Calculated properties

With SevenNet-0 (machine-learned potential), we obtain for NbTaW2 [Pmmm, orthorhombic] (remark: without LO-TO splitting) a highest phonon wavenumber at q = 0 (without LO–TO splitting) of 189 cm⁻¹. Calculations on Y2MoAl3 [R-3m] with r2SCAN yield a log-log slope of magnetic moment versus volume of 5.32 and a B of 95.1 GPa. With Stillinger-Weber (force field), we obtain for hawleyite (cadmium sulfide) (+1% biaxial strain in the (110) plane, other dimensions held) a strain energy of 2.314 meV per atom and an average in-plane stress (σ_xx + σ_yy)/2 (tensile > 0) of 1.466 GPa. Calculations on Al-Si-Ge-La-O glass (cation ratio Al:Si:Ge:La = 45:25:19:11) with r²SCAN+rVV10 (remark: a learned potential made the glass) yield a ρ of 3.61 g cm⁻³. With r²SCAN+U, we obtain for RbCuFe(PO4)2 [P21/c] an electron DOS effective mass of 19 m_0, an effective conduction band density of states (300 K) of 2.1e+21 cm^-3, a ΔE to next CB (same spin) of 0.00 eV, an effective hole mass of 14 m_0, a density of states effective mass of holes of 9.3 m_0 and a VB effective density of states at room temperature of 7.1e+20 cm^-3. With r2SCAN, we obtain for Sr3Mo2N6 [Imm2] (at 600 K) a grain-interior phonon thermal conductivity parallel to a at 100 nm grain size of 4.0 W/(m K), a lattice contribution to the thermal conductivity along b within one grain of size 100 nm of 1.8 W/(m K) and a κ_L ∥ c (within one 100 nm grain) of 2.2 W/(m K). Calculations on TiMn2C [I4/mmm] with r2SCAN yield an atomic volume of 12.0 Å³/atom. With r²SCAN+rVV10, we obtain for Mo(110) on a KHgF3(110) substrate a d_min (film–substrate) of 2.16 angstrom and a dipole potential step across the interface of -0.255 eV. Calculations on CaCuF6Mg [P-31c, trigonal] with r²SCAN and HSE06 yield a static dielectric constant κ of 5.9. Calculations on electrons in AgCd2AlO4 [I-42m] with HSE06+SOC yield a largest ratio of power factor to scattering time at room temperature of 2.2 ×10¹⁰ W/(m K² s), a largest ratio of power factor to scattering time at 600 K of 6.0 ×10¹⁰ W/(m K² s) and a largest ratio of power factor to scattering time at 900 K of 11 ×10¹⁰ W/(m K² s). Calculations on AlCu5Y6 [Cmmm, orthorhombic] with r2SCAN yield an atomic volume of 21.3 Å³/atom. With HISS, we obtain for cadmium tetraphosphide [P2_1/c, monoclinic] (on the lattice of MgP4) a computed E_gap of 1.01 eV. Experiment gives unstrained CdP4 (P21/c) a band gap of 0.91 eV. With SevenNet-0 (machine-learned potential), we obtain for CaClO6Rh [P312, trigonal] a lowest zone-center optical phonon frequency (negative if imaginary) of -204.2 cm⁻¹. Calculations on gold(I) sulfide [Cmcm, orthorhombic] with HSE06 yield a computed E_gap of 0.95 eV. Calculations on CoMoNi [Imm2, orthorhombic] with r2SCAN yield an average Bader volume of Mo of 13.5 Å^3, an average Bader volume of Co of 11.4 Å^3 and an average Bader volume of Ni of 11.5 Å^3. Calculations on MnRu [Pm-3m, cubic] with r2SCAN yield a log-log slope of magnetic moment versus volume of 1.05 and a B of 206 GPa. Calculations on Al4Nb2Zr [I4/mmm, tetragonal] with r²SCAN with the coupling to phonons yield a Sommerfeld constant from r2SCAN with any spin-orbit coupling correction included of 2.97 mJ/(mol K²). With r²SCAN+U+rVV10, we obtain for HgI3Ti [P-6c2, hexagonal] a mean Ti spin magnetic moment including the spin polarization it induces of 1 μB. Calculations on CaMg5Y4 [P4/mmm, tetragonal] with r2SCAN yield a B_0 of 40 GPa. Calculations on Ag2HgSnSeS3 [Cm] with r²SCAN+rVV10 yield an elastic stiffness constant C44 of 18.4 GPa, an elastic stiffness constant C55 of 15.6 GPa, an elastic stiffness constant C66 of 6.0 GPa, an elastic stiffness constant C15 of 1.5 GPa, an elastic stiffness constant C25 of 2.5 GPa and an elastic stiffness constant C35 of 2.2 GPa. Calculations on CdAlSbSe [R3m] with vdW-DF-cx yield an atomic volume of 29.2 Å³/atom. With r2SCAN, we obtain for As3S2SnY6 [C2/m, monoclinic] an Y 4d PDOS at E_F (states/eV/Y atom) of 0.33, a Sn 5s PDOS at E_F (states/eV/Sn atom) of 0.002, a Sn 5p PDOS at E_F (states/eV/Sn atom) of 0.33, an As 4s PDOS at E_F (states/eV/As atom) of 0.002, an As 4p PDOS at E_F (states/eV/As atom) of 0.076 and a S 3p PDOS at E_F (states/eV/S atom) of 0.043. Calculations on Pd3Pt [Cmmm, orthorhombic] with MS0 yield an atomic volume of 14.5 Å³/atom. With r2SCAN, we obtain for HfIr3Sc2 [P4/mmm, tetragonal] a plasma frequency of 5.11 eV, an RMS Fermi velocity of 7.29 ×10⁵ m/s, a product of electrical resistivity ρ and carrier mean free path λ of 14.6 ×10⁻¹⁶ Ω m², a minimum plasma energy ħω_p of 3.08 eV, a maximum plasma frequency of 7.69 eV and a ρ_0λ along the best axis of 6.86 ×10⁻¹⁶ Ω m².